Values from experiment

In the laboratory, Zn13Co (C2/m, 28 atoms per cell, diffraction) shows a cell volume of 400.9 Å³.
In the laboratory, K2Na3SiP3 (Pnma, Z = 4, diffraction) shows a cell volume of 901.7 Å³.
According to lab measurements, Mn2VAl (L21, Fm-3m, Z = 4) has a cell volume of 202.8 Å³.
In the laboratory, Ba3SrSb2O9 (P-1, Z = 2, 298 K, diffraction) shows a cell volume of 488.1 Å³.
In the laboratory, Rb2TcBr6 (K2PtCl6 type, Fm-3m, 36 atoms per cell) shows a cell volume of 1144 Å³.
In the laboratory, DyAuCu4 (AuBe5 type, F-43m, Z = 4, 298 K, annealed at 500 C, value read from a graph, X-ray powder diffraction) shows a cell volume of 357.6 Å³.
In the laboratory, PH3O4 (P212121, Z = 8, 295 K, diffraction) shows a cell volume of 577.3 Å³.
According to lab measurements, KCaCO3F (P-6m2, Z = 1, 293 K, diffraction) has a cell volume of 100.2 Å³.